Laboratory data

Q: What unit cell volume has been measured for Li2PS3 (P321, 36 atoms per cell, 298 K, diffraction)?
A: 631.1 Å³, or 17.53 Å³ per atom.

Task: give the experimental result for Sb2O3 (senarmontite, Fd-3m, 80 atoms per cell).
Answer: unit cell volume 1353 Å³, or 16.91 Å³ per atom

Task: give the experimental result for ZrGeO4 (I41/a, Z = 4).
Answer: unit cell volume 249.8 Å³, or 10.41 Å³ per atom

Task: give the experimental result for GaSe (hexagonal epsilon-GaSe, P-6m2, Z = 4, X-ray powder diffraction).
Answer: unit cell volume 193.1 Å³, or 24.14 Å³ per atom

Task: give the experimental result for Mn2Zr (MgZn2 type (C14), P63/mmc, 12 atoms per cell).
Answer: unit cell volume 182.1 Å³, or 15.17 Å³ per atom

Task: give the experimental result for C5H12GaI3P (P-1, Z = 2, 120 K, diffraction).
Answer: unit cell volume 653.1 Å³, or 14.84 Å³ per atom

Q: What unit cell volume has been measured for CdC4O6N4H4 (P21/c, Z = 4, 150 K, diffraction)?
A: 842.7 Å³, or 11.09 Å³ per atom.

Task: give the experimental result for BaMn2Ge2 (I4/mmm, 10 atoms per cell, 270 K, neutron powder diffraction).
Answer: unit cell volume 219.7 Å³, or 21.97 Å³ per atom